Simulation summary

compound, space group, case, measured, theory, result
NiBr2 (nickel bromide), #166, -, volume = 24.21 Å³/atom (diffraction), r2SCAN+U+rVV10, V/N 23.7 A^3/atom
HTT La2NiO4, -, -, "La2NiO4 (P42/ncm): ordered moment = 1.7 μB (for Ni, roughly)", MN15-L, largest on-site spin moment 1.556 μ_B
BaCuScS3, #63, free holes, -, HSE06 + SOC, thermoelectric power at 900 K and a carrier density of 1e+18 cm⁻³ 675 μV K⁻¹; thermoelectric power at 900 K and a carrier density of 1e+19 cm⁻³ 477 μV K⁻¹; thermoelectric power at 900 K and a carrier density of 1e+20 cm⁻³ 287 μV K⁻¹; thermoelectric power at 900 K and a carrier density of 1e+21 cm⁻³ 125 μV K⁻¹
tetragonal GeO2(100) grown on monoclinic ZrO2(110), -, -, -, r2SCAN+rVV10 with HSE06 band edges, band offset VBM(GeO2) − VBM(ZrO2) -0.735 eV; band offset CBM(GeO2) − CBM(ZrO2) -2.19 eV